formula, symmetry, case, theory, remark, cell volume per atom [Å^3/atom], lab value
intermetallic Pd7Tl, Fm-3m, -, GFN1-xTB (tight binding), -, 17, -
Ta3Pd, Cmmm, at 12 GPa, r²SCAN, -, 16, -
intermetallic Ni5Al, Cmmm, -, HSE06, doubtful, 11, -
uranium cobalt germanide UCo6Ge6, P6/mmm, [11-20] axis strained uniaxially by +1.6%, PBEsol, -, 13, -
intermetallic Hf3Ru2Pd, P4/mmm, -, PET-OMAD-S (machine-learned potential), -, 17, -
SO3, P21/c, -, PET-OMat-S+D3(BJ) (machine-learned potential), -, 14, volume = 13.78 Å³/atom (diffraction)
intermetallic V2Pt3Zn, P4/mmm, [001] axis strained uniaxially by -0.75%, PBEsol, -, 14, -
scandium vanadium telluride Sc6VTe2, P-62m, -, r²SCAN, -, 23, -
cubic FeGe, -, -, vdW-DF2, -, 14, volume = 12.89 Å³/atom (diffraction)
scandium bismuth telluride Sc2BiTe, R-3m, -, r2SCAN+rVV10, -, 26, -
TlGeP, P3m1, -, LDA, -, 25, -
Cd2Zn3Se3Te2, R3m, +0.5% biaxial strain in the (11-20) plane, PET-OMat-S (machine-learned potential), -, 29, -
silver lead selenide Ag2PbSe3, Cmc21, -, MACE-MPA-0 (machine-learned potential), -, 30, -
ordered In0.2Al0.8Sb0.2As0.8, Imm2, -, PBE0+SOC, -, 25, -
scandium zirconium nitride ScZrN, P-6m2, -1.5% biaxial strain parallel to (11-20), HSE06, -, 15, -
intermetallic Fe2PtAu, Pmmm, -, r²SCAN, -, 14, -